First-principles data

r²SCAN predicts that Ba3Ge2C6H3 (P3m1, No. 156) has a resistivity at 300 K of 17.4 μΩ cm.
PBEsol gives TaNbP2 (P-6m2) (remark: doubtful) a resistivity at 300 K of 19.5 μΩ cm.
PBEsol gives Ni3Si (Pm-3m, No. 221) (+1.6% uniaxial strain along [111]) (remark: doubtful) a resistivity at 300 K of 38.2 μΩ cm. Experimentally, unstrained Ni3Si (Pm-3m) has a resistivity of 93 μΩ cm (293 K).
PBEsol predicts that Ta3Sb (Pm-3n) has a resistivity at 300 K of 55.7 μΩ cm.
PBEsol gives Ga2PSb (R-3m, No. 166) a resistivity at 300 K of 22.7 μΩ cm.
PBEsol gives LaMgCu (P-62m) a resistivity at 300 K of 83.4 μΩ cm.
r²SCAN gives Re2Ca3N6 (I4/mmm, No. 139) a resistivity at 300 K of 81.4 μΩ cm.
PBEsol gives SnInPt (F-43m, No. 216) a resistivity at 300 K of 7.8 μΩ cm.
PBEsol gives γ-TiAl (P4/mmm) (-2.4% uniaxial strain along [110]) a resistivity at 300 K of 19.6 μΩ cm. When unstrained TiAl (phase not stated) is measured, the resistivity is 48.5 μΩ cm (fused sample).
PBEsol gives fluorite-type Ga2Au (+3% uniaxial strain along [001], other dimensions held) a resistivity at 300 K of 10.2 μΩ cm. In the lab, unstrained Ga2Au (Fm-3m) shows a resistivity of 13 μΩ cm (295 K, quoted from Jan et al.).
PBEsol gives TaTiCN (P3m1, No. 156) (on the lattice of ZrTaCN) a resistivity at 300 K of 41.2 μΩ cm.
PBEsol gives AlB2-type ZrB2 a resistivity at 300 K of 4.8 μΩ cm. Experimentally, it has a resistivity of 9 μΩ cm (C32, 293 K).
r²SCAN predicts that LaB6 (Pm-3m) (+3% uniaxial strain along [001]) has a resistivity at 300 K of 8.5 μΩ cm. Measurements on unstrained LaB6 (CaB6 type, Pm-3m) find a resistivity of 15 μΩ cm.
r²SCAN gives Th2Pd (I4/mcm) a resistivity at 300 K of 51.0 μΩ cm.
PBEsol predicts that Mo2CSi (Pmm2, No. 25) has a resistivity at 300 K of 28.6 μΩ cm.
r²SCAN predicts that bcc W (-3% biaxial strain in the (001) plane) has a resistivity at 300 K of 4.9 μΩ cm. In experiments on unstrained W (Im-3m), the resistivity is 5.5 μΩ cm (bulk value).
PBEsol predicts that TiTaC2 (P4/mmm) (on the lattice of ZrTaC2) has a resistivity at 300 K of 25.8 μΩ cm.
r²SCAN predicts that PdLi (P-6m2, No. 187) (remark: doubtful) has a resistivity at 300 K of 3.1 μΩ cm.
r²SCAN gives fcc Ca (Fm-3m, No. 225) (at 2 GPa) a resistivity at 300 K of 8.4 μΩ cm. Experimentally, Ca (Fm-3m) at ambient pressure has a resistivity of 3.42 μΩ cm (298 K).
r²SCAN predicts that AlB2 (P6/mmm, No. 191) has a resistivity at 300 K of 4.0 μΩ cm.
r²SCAN gives fcc Cu a resistivity at 300 K of 1.7 μΩ cm. Experimentally, it has a resistivity of 1.7 μΩ cm (fcc, bulk).
PBEsol gives HfTiC2 (P4/mmm) a resistivity at 300 K of 17.5 μΩ cm.
PBEsol gives Al3TcTh2 (R-3m, No. 166) a resistivity at 300 K of 49.9 μΩ cm.
PBEsol predicts that fcc Ag has a resistivity at 300 K of 1.6 μΩ cm. Experimentally, it has a resistivity of 1.6 μΩ cm (bulk).